First-principles data

DFT-HSE06 gives PdTi₂V₃ (space group R3̄m) (remark: without LO-TO splitting) a highest phonon wavenumber at q = 0 (without LO–TO splitting) of 368 1/cm.
DFT-r2SCAN predicts that zinc monoarsenide (space group P1̄) (remark: without LO-TO splitting) has a highest phonon wavenumber at q = 0 (without LO–TO splitting) of 256 1/cm.
PBEsol+D3(BJ) predicts that Ag₃FO₄S (space group P4̄3m) (pressure: 4 GPa) (remark: without LO-TO splitting) has a highest phonon wavenumber at q = 0 (without LO–TO splitting) of 1031 1/cm.
MACE-MPA-0 (machine-learned potential) predicts that N₂TaV (space group Pmma) (remark: without LO-TO splitting) has a highest phonon wavenumber at q = 0 (without LO–TO splitting) of 488 1/cm.
r2SCAN+rVV10 predicts that Se₆TiZr₂ (space group C2/m) (remark: without LO-TO splitting) has a highest phonon wavenumber at q = 0 (without LO–TO splitting) of 274 1/cm.
DFT-r2SCAN predicts that FeGaHfIr (space group F4̄3m) (remark: without LO-TO splitting) has a highest phonon wavenumber at q = 0 (without LO–TO splitting) of 221 1/cm.
DFT-PBEsol predicts that ZrAlZn (space group I4mm) (remark: without LO-TO splitting) has a highest phonon wavenumber at q = 0 (without LO–TO splitting) of 271 1/cm.
DFT-r2SCAN gives BiCuSn (space group F4̄3m) (pressure: 3 GPa) (remark: without LO-TO splitting) a highest phonon wavenumber at q = 0 (without LO–TO splitting) of 119 1/cm.
r2SCAN+rVV10 gives beta-vanadium pentoxide (space group P2₁/m) (remark: without LO-TO splitting) a highest phonon wavenumber at q = 0 (without LO–TO splitting) of 1100 1/cm. Measurements on it find a highest zone-centre phonon of 1017 cm⁻¹ (powder, Raman spectroscopy).
DFT-HSE06 predicts that MgHg3RhNi (space group C2/m) (at 4 GPa) (remark: without LO-TO splitting) has a highest phonon wavenumber at q = 0 (without LO–TO splitting) of 321 1/cm.
r2SCAN+D3(BJ) predicts that S₅SeZr₃ (space group R3) (under biaxial strain of +1% in the (0001) plane, other dimensions fixed) (remark: without LO-TO splitting) has a highest phonon wavenumber at q = 0 (without LO–TO splitting) of 316 1/cm.
MACE-MPA-0 (machine-learned potential) gives CuSn₂ (space group Pnnm) (lattice fixed to that of AuSn₂) (remark: doubtful: it relaxed to a cell whose proportions differ from the given one's by over 8%; without LO-TO splitting) a highest phonon wavenumber at q = 0 (without LO–TO splitting) of 137 1/cm.
MACE-MPA-0 (machine-learned potential) predicts that S₃SbSc₄ (space group Pmm2) (remark: without LO-TO splitting) has a highest phonon wavenumber at q = 0 (without LO–TO splitting) of 271 1/cm.
DFT-PBEsol predicts that molybdenum diarsenide (space group C2/m) (remark: without LO-TO splitting) has a highest phonon wavenumber at q = 0 (without LO–TO splitting) of 309 1/cm.
DFT-PBEsol gives AlCu₂Pt₃ (space group Cmmm) (remark: without LO-TO splitting) a highest phonon wavenumber at q = 0 (without LO–TO splitting) of 332 1/cm.
DFT-HSE06 gives NaCl-type gallium nitride (-3% (111) biaxial strain) (remark: without LO-TO splitting) a highest phonon wavenumber at q = 0 (without LO–TO splitting) of 327 1/cm. Measurements on unstrained GaN (F-43m) find a highest zone-centre phonon of 552 cm⁻¹.